formula & method & cell volume V \\
\hline
FeGa3 (P42/mnm, Z = 4, 295 K, X-ray powder diffraction) & experiment & 257.4 Å³, or 16.09 Å³ per atom \\
Cs3As (P63cm, 24 atoms per cell, 293 K, diffraction) & experiment & 1122 Å³, or 46.77 Å³ per atom \\
BPb2O3F (P63/m, Z = 6, 296 K, diffraction) & experiment & 661.7 Å³, or 15.75 Å³ per atom \\
La2(Zn2Ge)3 (P-62m, Z = 1, X-ray powder diffraction) & experiment & 213.6 Å³, or 19.41 Å³ per atom \\
SrB6 (CaB6 type (D21), Pm-3m, Z = 1) & experiment & 74.09 Å³, or 10.58 Å³ per atom \\
Sb2PbO6 (P-31m, 9 atoms per cell, diffraction) & experiment & 130.4 Å³, or 14.49 Å³ per atom \\
Cu2WS4 (P-42m, 7 atoms per cell, powder XRD) & experiment & 154.1 Å³, or 22.01 Å³ per atom \\
Ho2Ti2O7 (Fd-3m, Z = 8, X-ray diffraction) & experiment & 1030 Å³, or 11.70 Å³ per atom \\